Computed values

orthorhombic AgC4N3 (silver tricyanomethanide) (space group Ima2) was studied in DD-RSH-CAM, where its calculated widest gap in the density of states around E_F equals 6.212 eV and its calculated E_LUMO − E_HOMO equals 6.212 eV. Mg2VO3 (space group Fddd) was studied in HSE06, where its magnetic moment per atom equals 0.00 μB/atom. Within r2SCAN, BeTe (space group P42/mnm) is found to have a m_n* parallel to the (001) plane of 0.41 m₀ and an electron effective mass along [001] of 0.49 m₀. monoclinic KNaSe5 (space group Cm) was studied in r2SCAN + spin-orbit coupling, where its VB spin splitting equals 0.00 meV, its valence-band spin-splitting coefficient α equals 0.07 eV Å and its magnitude of the conduction-band spin splitting equals 21 meV. Within r2SCAN with HSE06 band edges, the Mg_{Sc} defect in trigonal Sc2In4O9 (space group P-3c1) (remark: further charges may be stable) is found to have a ZPL (e⁻ capture at q = 0) of 3.12 eV, a relaxation energy for electron capture in charge state 0 of 1.06 eV, a mean phonon energy of the q → q − 1 electron-capture transition with q = 0 of 49 meV, a HR factor S, lower limit (e⁻ capture, charge state 0) of 21.3, a classical electron capture barrier for charge state 0 of 1.01 eV and a vertical emission energy for radiative electron capture by the 0 state of 2.06 eV. Within PBEsol, a (100) slab of cubic Ru3OsSi4 (space group Im-3m) is found to have a surface energy σ of 2.24 J/m^2. Within r2SCAN, hexagonal NbN (niobium nitride) (space group P-62m) is found to have an electronic density of states at the Fermi level N(E_F) of 0.12 per eV per atom. Within r2SCAN shifted to the HSE06 gap, triclinic MoO3 (molybdenum trioxide) (space group P-1) is found to have a long-wavelength refractive index of 2.37, an optical permittivity ε_opt of 5.62, an index of refraction at 589 nm of 2.50, a zero-frequency electronic birefringence Δn(0) of 0.155, a 589 nm birefringence of 0.208 and an Abbe value of 14. Experimentally, MoO3 (Pnma) has a refractive index of 2.3 and an electronic permittivity of 5.31. Within r2SCAN, TaPd5Al (space group P4/mmm) (remark: metallic, and in good metals electrons carry most of the heat) is found to have a bulk modulus divided by modulus of rigidity of 2.44, a v_l of 5.01 km/s, a shear wave velocity of 2.58 km/s, a mean sound velocity v_m of 2.89 km/s, a Debye temperature (Θ_D) of 345 K and a κ_L,min of 0.91 W/mK. Within r2SCAN, a (010) slab of orthorhombic beryllium silicon nitride is found to have a surface energy σ of 2.57 J/m^2. tetragonal ordered YGa4.5Al0.5 (space group P4/mmm) was studied in r2SCAN, where its Al 3p orbital occupancy per atom equals 1.8 and its mean energy of the filled aluminum 3p states measured from the Fermi level equals -5.42 eV. Within r2SCAN+DMFT at 600 K with J = 0 eV and a fixed double counting, orthorhombic Ti3SnO (space group Cmcm) (j: 0.0, double counting: fixed, bands: r2scan, kelvin: 600) is found to have a proportion of states on the magnetic ions at the poorer edge of the DMFT band gap, defined as 0 if the gap is absent or set by a broad band of 0.00 %. rhombohedral LaPt2Al (space group R-3m) was studied in r2SCAN, where its lowest q = 0 optical phonon frequency ν_opt (minus sign if imaginary) equals 87.01 cm^-1. Within r2SCAN+rVV10, non-crystalline B3N2 (2.316 g/cc) (remark: a learned potential made the glass) is found to have an average Z*(B) of 1.49 e and an average Z*(N) of -2.24 e. triclinic Ag7NbS6 (space group P1) was studied in r2SCAN, where its Ag 4d orbital occupancy per atom equals 9.8, its VBM-referenced center of mass of the occupied Ag 4d partial DOS equals -3.50 eV, its Nb 4d orbital occupancy per atom equals 3.9, its S 3p orbital occupancy per atom equals 4.7 and its VBM-referenced center of mass of the occupied S 3p partial DOS equals -2.88 eV. Within r2SCAN, cubic YScIr2 (space group Fm-3m) is found to have an imaginary part of the interband dielectric function at 0.5 eV of 132, an imaginary part of the interband dielectric function at 0.75 eV of 88, an imaginary part of the interband dielectric function at 1 eV of 46, an imaginary part of the interband dielectric function at 1.25 eV of 30, an imaginary part of the interband dielectric function at 1.5 eV of 19 and an imaginary part of the interband dielectric function at 2 eV of 9.7. Within BLYP, tetragonal LiBSe2 (space group I-42d) (at 1.5 GPa) is found to have a lowest q = 0 optical phonon frequency ν_opt (minus sign if imaginary) of 94.51 cm^-1, a one-third of the trace of the high-frequency dielectric tensor of 6.000, a polarization-averaged long-wavelength refractive index of 2.449 and an optical anisotropy Δn (n_e − n_o) of 0.044. Mg on Cu's site in Rb2Cu2TiS4 (space group P42/mcm) was studied in r2SCAN with HSE06 band edges (remark: further charges may be stable), where its PL band width W(300 K) for hole capture by the 0 state equals 0.33 eV. Within r2SCAN, the (101) surface of Ag2AlBS4 (space group I-4) is found to have a surface energy σ of 0.37 J/m^2. The (010) surface of KSb2(PO4)(SO4)2 (space group P-1) (ending in half a plane of O over half a plane of O and OS) was studied in r2SCAN, where its outward displacement of the outermost O atoms relative to the slab centre equals -0.13 angstrom. Within HSE06, cubic PdIn (space group Pm-3m) (+2.25% uniaxial strain along [111]) is found to have a lowest q = 0 optical phonon frequency ν_opt (minus sign if imaginary) of 119.4 cm^-1. Within revTPSS, hexagonal Nd3Ni13B2 (space group P6/mmm) is found to have an atomic volume of 12.7 A^3/atom. Experimentally, Nd3Ni13B2 (P6/mmm) has a volume of 13.14 Å³/atom (diffraction). Ru5Si3(010) [Pbam] deposited on YOF(0001) [R-3m] was studied in r2SCAN+rVV10, where its shortest interfacial contact distance equals 2.30 angstrom and its dipole-induced potential shift at the interface equals 0.62 eV. orthorhombic SrPdFeAs2 (space group F222) was studied in MS-B86bl, where its DOS near E_F (about ±0.4 eV) equals 0.495 states/eV per atom and its largest local spin magnetic moment μ_spin equals 2.574 μB.